Compound; Space group; System; Theory; Remark; Result; experimental value
α-Ta3Ge; -; -; r²SCAN; -; "5d-projected local density of states at the Fermi level per eV per tantalum atom 0.73; 4s-projected local density of states at the Fermi level per eV per germanium atom 0.010; 4p-projected local density of states at the Fermi level per eV per germanium atom 0.084"; -
lanthanum titanium oxide (LaTi7O12); P1, No. 1; gap: own, wavelength: 589, thickness: 30; r2SCAN+U with independent particles and r2SCAN+U's gap, where absorption reaches 1 per μm; by direct transitions alone, 0.12 eV above the indirect gap; threshold energy hν for an absorption coefficient of 1 per micron 0.86 eV; -
barium silver telluride (Ba3Ag2Te4); C2/m, No. 12; n-type conduction; r2SCAN + SOC; -; "Seebeck coefficient (1e+18 cm⁻³ doping, 300 K) -454 μV K⁻¹; Seebeck coefficient (1e+19 cm⁻³ doping, 300 K) -262 μV K⁻¹; Seebeck coefficient (1e+20 cm⁻³ doping, 300 K) -107 μV K⁻¹; Seebeck coefficient (1e+21 cm⁻³ doping, 300 K) -25 μV K⁻¹"; -
Bi3CmRu4O14; R-3m, No. 166; -; r²SCAN; -; DOS(EF) 0.26 per eV per atom; -
YPd2Zn; Fm-3m; -; LDA; -; "DOS within ~0.2 eV of EF 0.538 states/eV per atom; mean magnitude of the group velocity on the Fermi surface 6.791 10⁵ m/s"; -
VCr2Ga intermetallic; Ama2, No. 40; -; r²SCAN; -; "Ga 4p orbital occupancy per atom 2.7; EF-referenced center of mass of the occupied Ga 4p partial DOS -3.17 eV"; -
SrTeCl6; R-3, No. 148; -; r2SCAN+rVV10; -; "principal EFG component Vzz at the Sr site 0.162 ×10²¹ V/m²; EFG asymmetry parameter η at the Sr site 0.00; abs(CQ) for Sr 1.19 MHz; highest pure quadrupole resonance frequency of strontium 0.199 MHz; principal EFG component Vzz at the Te site -0.77 ×10²¹ V/m²; EFG asymmetry parameter η at the Te site 0.00"; -
RbRhTeO6; P312, No. 149; -; r2SCAN shifted to the HSE06 gap; -; "n(0) 2.16; ε∞ 4.66; n at 589 nm 2.00; optical anisotropy Δn in the long-wavelength limit 0.318; birefringence at 589 nm 0.963; direct absorption edge (α = 1 μm⁻¹) 1.83 eV"; -
CdIn2GeO6; R-3, No. 148; -; PBEsol; -; lowest zone-center optical phonon frequency (negative if imaginary) 90.22 cm⁻¹; -
trigonal Sc2C (01-11)/cubic HoMg (110) interface; -; -; r2SCAN+rVV10; -; "W_sep 2.03 J/m2; shortest nearest-neighbour distance across the interface 2.31 Å; work function of the film minus that of the substrate -0.55 eV"; -
Ba2BiCu2S5; C2/m; -; r²SCAN; -; "CIE 1976 lightness 53; a* coordinate in CIELAB color space -2; colour coordinate b* -9; colour coordinate C* (CIELAB) 9"; -
monoclinic MoTe2 (001) contact on rhombohedral Y6WO12 (11-20); -; -; r2SCAN+rVV10 with HSE06 band edges; this method failed a lab check: a barrier's change between two metals on one substrate; "n-type Schottky barrier 3.26 eV; p-type Schottky barrier 1.16 eV"; -
manganese niobium selenide (MnNb3Se6); P6322, No. 182; -; r²SCAN; -; Mn local moment 4.22 μ_B; -
La21Mn8C12Sb7; Fm-3m, No. 225; -; r²SCAN; -; "CIE 1976 lightness 69; a* coordinate in CIELAB color space -2; colour coordinate b* 1; colour coordinate C* (CIELAB) 2"; -
praseodymium cobalt arsenide (PrCo2As2); I4/mmm, No. 139; compare: mixture; PBEsol against the same mixture; -; ΔE vs. competing-phase mixture (PBEsol) -54 meV atom⁻¹; -
VS2F5; P1; -; r2SCAN+U+rVV10; -; E_form -2.02 eV/atom; -
GdI3·9H2O; Pmmn, No. 59; -; r2SCAN+rVV10; -; magnetisation μ0M 0.21 T; -
3R-TaS2; R3m, No. 160; -; r2SCAN+rVV10; -; "Pugh ratio (K/G) 1.62; longitudinal wave velocity 3.78 km/s; transverse speed of sound 2.20 km/s; Debye sound velocity vD 2.44 km/s; Debye temperature (ΘD) 269 K; minimum lattice thermal conductivity 0.62 W/mK"; TaS2 (P63/mmc): Debye temperature = 250 K (calorimetric, low-temperature heat capacity)
C8H5NiS5; P21, No. 4; -; r2SCAN+rVV10; -; "nearest-neighbour C–H distance 1.08 Å; first-neighbor distance r(C–C) 1.37 Å; nearest-neighbour C–S distance 1.66 Å; nearest-neighbour Ni–C distance 2.06 Å"; -
amorphous Si0.589C0.333N0.078:H (10 at.% H, mass density 2.502 g cm⁻³); -; -; r2SCAN+rVV10; a learned potential made the glass; "electronic dielectric constant εel 8.89; total static dielectric constant 13.1"; -
Sr2Fe(BO3)2; C2/m, No. 12; -; HSE06; -; theoretical minimum direct band gap 3.83 eV; -
scandium rhodium gallium germanide (Sc3RhGa3Ge2); P-62m, No. 189; (0001)-oriented surface, Ga3Ge2-terminated, with Sc3Rh beneath; r²SCAN; -; workfunction 4.98 eV; -
titanium platinum aluminum antimonide (Ti2Pt2AlSb); I-42d, No. 122; -; r²SCAN; -; "hole eff. mass (ab plane) 2.4 m_0; effective mass of holes in the c direction 2.5 m_0"; -
cesium sodium iridium oxide (Cs2Na2IrO4); C2/m, No. 12; -; r2SCAN shifted to the HSE06 gap; -; "theoretical offset of the absorption onset above the band gap 0.04 eV; direct absorption edge (α = 10 μm⁻¹) 2.97 eV; coefficient of direct absorption for 589 nm light 0.00 per μm; ideal solar cell efficiency for a 0.5 μm thick absorber with direct absorption only 10.5 %"; -
SrCaCdBiAs; Cmc21; -; r2SCAN+rVV10; -; atomic volume 29.2 Å³/atom; -
Ca4GeBi; C2/c, No. 15; -; r²SCAN; -; "Bader partial charge averaged over Ca sites 1.16 e; Bader partial charge averaged over Ge sites -2.32 e; Bader partial charge averaged over Bi sites -2.30 e"; -
Na2SrMnI6; R3; -; HSE06; -; "theoretical minimum direct band gap 4.47 eV; theoretical band gap with SOC 4.16 eV"; -
lanthanum tin iodide (La2SnI2); P-3m1, No. 164; -; r2SCAN+rVV10 shifted to the HSE06 gap; -; "theoretical offset of the absorption onset above the band gap 0.24 eV; direct absorption edge (α = 10 μm⁻¹) 0.77 eV; coefficient of direct absorption for 589 nm light 19 per μm; ideal solar cell efficiency for a 0.5 μm thick absorber with direct absorption only 9.5 %"; -
CdZnGe2P4; I-4; electrons; HSE06 + SOC; -; "Seebeck coefficient (1e+18 cm⁻³ doping, 300 K) -393 μV K⁻¹; Seebeck coefficient (1e+19 cm⁻³ doping, 300 K) -208 μV K⁻¹; Seebeck coefficient (1e+20 cm⁻³ doping, 300 K) -85 μV K⁻¹; Seebeck coefficient (1e+21 cm⁻³ doping, 300 K) -51 μV K⁻¹"; -
Be2RuH6; Fm-3m; -; PET-OMAD-S (machine-learned potential); -; E_form -0.01 eV/atom; -
Ca3Te2S; P-3m1; -; HSE06 + SOC; -; undoped c-axis Seebeck coefficient at 900 K -890 μV K⁻¹; -
YbHgSn intermetallic; P63mc, No. 186; (11-20)-oriented surface, YbHgSn-terminated, with YbHgSn beneath; r²SCAN; -; "change in distance of the outermost Hg atoms from the slab midplane on relaxation 0.14 Å; change in distance of the outermost Sn atoms from the slab midplane on relaxation 0.26 Å; change in distance of the outermost Yb atoms from the slab midplane on relaxation -0.14 Å"; -